TaNi4Rh (space group F-43m, #216) | DFT (r2SCAN) | E above hull 3 meV/atom | atomisation energy per atom 5.63 eV/atom | D(EF) 0.72 per eV per atom | unrenormalized Sommerfeld coefficient γ0 10.14 mJ/(mol K²) | density ρ 12 g cm⁻³ | formation energy with SOC -0.296 eV/atom
CaAu8In3 (space group R3m, #160) | DFT (r2SCAN) | E above hull 115 meV/atom | atomisation energy per atom 3.31 eV/atom | D(EF) 0.50 per eV per atom | unrenormalized Sommerfeld coefficient γ0 14.0 mJ/(mol K²) | density ρ 13.24 g cm⁻³ | formation energy with SOC -0.257 eV/atom
Li3Mn3O8 (space group R-3m, #166) | r2SCAN, harmonic, at constant volume | harmonic heat capacity CV at 298 K (r2SCAN) 252 J/(mol K)
Ba2AuScO4 (space group P4/mmm) | r2SCAN, harmonic | ω_upper/ω_lower of the lowest phonon gap (r2SCAN, 1 if none) 1.09 | zero-point energy (r2SCAN) 46.9 meV/atom | phonon entropy at 298 K calculated with r2SCAN 235.2 J/(mol K)
ScGa3 (space group R-3m, #166) | DFT (r2SCAN) | E above hull 26 meV/atom | atomisation energy per atom 3.62 eV/atom | D(EF) 0.26 per eV per atom | unrenormalized Sommerfeld coefficient γ0 2.48 mJ/(mol K²) | density ρ 6.21 g cm⁻³; vs observed: ScGa3 (Pm-3m): Sommerfeld coefficient 7.04 mJ/(mol K²) (below 8 K, from the heat capacity, on a single crystal)